With DFT-r2SCAN, we obtain for ScRuCu4 (F-43m) a plasma frequency of 2.48 eV, an rms electron group velocity at EF of 2.23 ×10⁵ m/s and a resistivity–mean free path product (ρλ) of 18.1 ×10⁻¹⁶ Ω m².

With DFT-r2SCAN, we obtain for RuSn₂ (No. 140) ((100)-plane biaxial strain: -1.6%) a lowest zone-centre optic mode frequency (negative when imaginary) of 66.81 1/cm.

With r²SCAN+U, we obtain for MnO₆SbSr (No. 149) a n(Mn 3d) per atom summed over filled states of 4.7, an occupied Mn 3d band centre relative to EF of -3.66 eV, a n(Sb 5s) per atom summed over filled states of 0.7, an occupied Sb 5s band centre relative to EF of -7.33 eV, a n(Sb 5p) per atom summed over filled states of 1.0 and an occupied Sb 5p band centre relative to EF of -4.16 eV.

Calculations on MnPd₆Ti (No. 123) with PET-OMat-S (machine-learned potential) (remark: without LO-TO splitting) yield a highest phonon wavenumber at q = 0 (without LO–TO splitting) of 207 1/cm.

Calculations on Y3AlO6 (R-3) with DFT-r2SCAN yield a G of 71 GPa and a Young's modulus of 185 GPa.

Calculations on Cs₂HgSnTe₄ (No. 121) with DFT-r2SCAN yield a formation energy of -0.73 eV per atom.

Calculations on Fm-3m Cs2ZrCl6(111) on R-3m Bi2Te3(0001) with r²SCAN+rVV10 with HSE06 band edges yield a VBM of the film relative to the substrate of -2.55 eV and a CBM of the film relative to the substrate of 2.11 eV.

Calculations on L12 AgPt₃ (No. 221) with DFT (LDA) (remark: doubtful) yield a density of states within about 0.2 eV of the Fermi energy of 0.891 states/eV per atom.

Calculations on NbSe₄Tl₃ (No. 217) with r²SCAN+rVV10 yield a crystallographic density Dx of 6.99 g/cm³, an E_compound − E_competing phases of -43 meV atom⁻¹ and a cohesive energy Ec of 3.76 eV per atom.

Calculations on BiInV2O8 (P-3m1) with DFT-r2SCAN yield an elastic constant C11 of 152 GPa, an elastic constant C12 of 87.2 GPa, an elastic constant C13 of 74.6 GPa, an elastic constant C33 of 165 GPa, an elastic constant C44 of 20.7 GPa and an elastic constant C14 of 7.2 GPa.

Calculations on Cs₂LiSeSi (No. 111) with DFT-HSE06 yield a calculated direct band gap of 2.16 eV and a calculated electronic band gap Eg with SOC included of 2.08 eV.

With DFT-r2SCAN, we obtain for SiZr₂ (No. 62) a volume per atom of 19.9 A^3/atom. In the lab, SiZr2 (I4/mcm) shows a volume of 19.29 Å³/atom (diffraction).

Calculations on CoPd2Ni9 (P4/mmm) with MACE-MPA-0 (machine-learned potential) yield a formation energy of 0.02 eV per atom.

With DFT-r2SCAN, we obtain for the (311) surface of Ba2MgSeO6 (Fm-3m) a surface ionization potential (IP) of 3.52 eV.

Calculations on Bi₂Cs₂S₆Sn (No. 12) with r²SCAN+rVV10 yield a magnitude of e²qQ/h at the Bi site of 35.9 MHz, a frequency of the uppermost Bi NQR line of 5.81 MHz, a principal component of the electric field gradient at the tin site of -2.40 ×10²¹ V/m² and an EFG asymmetry parameter η at the Sn site of 0.27.

Calculations on NbTaV2C4 (C2/m) with DFT-r2SCAN yield a crystallographic density Dx of 8.695 g/cm³, a mean nearest-neighbour distance of 2.143 Å, a unit cell dimension a of 10.07 Å, a lattice parameter b of 3.071 Å, a unit cell dimension c of 5.318 Å and a cell angle beta (conventional cell) of 100.1 °.

With r²SCAN+rVV10, we obtain for the trigonal Ti₆O (10-10)/hexagonal GaN (10-10) interface a shortest film–substrate distance of 1.93 Å and a potential step due to the interface dipole of -0.59 eV.

Calculations on the (100) surface of RuRh2Pt (I4/mmm) (3.8 Å film) with DFT (LDA) yield an E_vac − EF of 5.45 eV.

Calculations on the (111) surface of NbNiGe2 (P4/nmm) with DFT-r2SCAN yield an E_vac − EF of 4.57 eV.

Calculations on O₄VZr (No. 13) with r²SCAN+U yield a minimum optical vibrational frequency of 150 1/cm.

With DFT-r2SCAN, we obtain for AlPtRh (No. 107) an imaginary part of the interband dielectric function at 0.5 eV of 45, an imaginary part of the interband dielectric function at 0.75 eV of 39, an imaginary part of the interband dielectric function at 1 eV of 32, an imaginary part of the interband dielectric function at 1.25 eV of 29, an imaginary part of the interband dielectric function at 1.5 eV of 22 and an imaginary part of the interband dielectric function at 2 eV of 15.

Calculations on holes in RbCaAs (P4/nmm) with HSE06 + SOC yield a thermopower S with 1e+18 carriers/cm³ at 900 K of 854 μV K⁻¹, a thermopower S with 1e+19 carriers/cm³ at 900 K of 656 μV K⁻¹, a thermopower S with 1e+20 carriers/cm³ at 900 K of 457 μV K⁻¹ and a thermopower S with 1e+21 carriers/cm³ at 900 K of 258 μV K⁻¹.

With DFT-r2SCAN, we obtain for FrTa(AsO4)2 (C2/m) a principal component of the electric field gradient at the arsenic site of -12.5 ×10²¹ V/m², an EFG asymmetry parameter η at the As site of 0.14, a magnitude of e²qQ/h at the As site of 93.8 MHz and a frequency of the uppermost As NQR line of 47.1 MHz.

With DFT-r2SCAN, we obtain for GeMg₂N₄Si (No. 31) (remark: signs depend on the cell's orientation) a piezoelectric constant d15 of 5.6 pC/N, a piezoelectric constant d24 of 2.6 pC/N, a piezoelectric constant d31 of 1.5 pC/N, a piezoelectric constant d32 of 3.9 pC/N and a piezoelectric constant d33 of -5.7 pC/N.

Calculations on diffusion of interstitial oxygen in 4H-CSi (charge state 0) with RPA+ on r²SCAN's orbitals (remark: this method missed its lab check) yield a migration energy within the (0 0 1) plane of 2.88 eV.

With PBEsol + SOC, we obtain for AuRhZn₂ (No. 123) an intrinsic resistivity at 300 K of 8.0 micro-ohm cm.

With DFT-r2SCAN, we obtain for cubic HfO₃Sr (No. 221) a hydrostatic pressure coefficient of the energy gap of 12.3 meV/GPa, a calculated band gap volume deformation potential of -2.15 eV, a calculated change in the smallest direct energy gap per unit volumetric strain of -0.47 eV and a modulus of hydrostatic compression of 175 GPa.

With DFT (LDA), we obtain for InMn₂W (No. 123) a volume per atom of 13.6 A^3/atom.

Calculations on LaPt₂Zr₂ (No. 139) with DFT-r2SCAN yield a calculated electronic band gap Eg with SOC included of 0.00 eV.

With DFT-PBEsol, we obtain for Al₄InN₅ (No. 119) an average electron effective mass of 0.27 mₑ.

Calculations on Au₂Si₂Sr (No. 139) with DFT-HSE06 yield a lowest zone-centre optic mode frequency (negative when imaginary) of 47.19 1/cm.

With DFT-r2SCAN, we obtain for Sr2AuN (R3m) a compression modulus of 48 GPa.